According to HSE06 hybrid DFT, Ba3FeO4 [R-3c] has a clamped-ion dielectric permittivity ε(∞) of 3.93, an optical index n of 1.98, an optical anisotropy Δn of 0.035, a reflectivity below the band gap of 0.109 and an electronic polarisability of 17.8 Å³ per formula unit.
At the HSE06 hybrid DFT level, Ca2YAgS4 [P2/m] shows a clamped-ion dielectric permittivity ε(∞) of 5.33, an optical index n of 2.31, an optical anisotropy Δn of 0.045, a reflectivity below the band gap of 0.156 and an electronic polarisability of 25.1 Å³ per formula unit.
According to r2SCANh, pseudobrookite-type Sc2TiO5 has a clamped-ion dielectric permittivity ε(∞) of 4.19, a lowest zone-center optical phonon frequency of 105 cm-1 and a highest Γ-point phonon frequency including LO–TO splitting of 877 cm-1.
At the HSE06 hybrid DFT level, BaGe(BO3)2 [R-3] shows a clamped-ion dielectric permittivity ε(∞) of 3.00, an optical index n of 1.73, an optical anisotropy Δn of 0.089, a reflectivity below the band gap of 0.072 and an electronic polarisability of 11.2 Å³ per formula unit.
According to r2SCAN meta-GGA, tungsten dinitride [P6422] has a clamped-ion dielectric permittivity ε(∞) of 9.00, an ε_0 − ε_∞ of 12.8, an optical index n of 3.00, an optical anisotropy Δn of 0.174, a reflectivity below the band gap of 0.250 and an electronic polarisability of 10.8 Å³ per formula unit.
According to HSE06 hybrid DFT, YAgMgF6 [P42nm] has a clamped-ion dielectric permittivity ε(∞) of 2.17, an optical index n of 1.47, an optical anisotropy Δn of 0.031, a reflectivity below the band gap of 0.036 and an electronic polarisability of 8.78 Å³ per formula unit.
According to HSE06 hybrid DFT, scheelite-type barium tungstate [I41/a] has a clamped-ion dielectric permittivity ε(∞) of 3.16, an optical index n of 1.78, an optical anisotropy Δn of 0.001, a reflectivity below the band gap of 0.078 and an electronic polarisability of 10.1 Å³ per formula unit. Experiment gives BaWO4 (I41/a) a refractive index of 1.84.
According to HSE06 hybrid DFT, Sr5Ga6O14 [P21/c] has a clamped-ion dielectric permittivity ε(∞) of 3.13, an optical index n of 1.77, an optical anisotropy Δn of 0.011, a reflectivity below the band gap of 0.077 and an electronic polarisability of 36.0 Å³ per formula unit.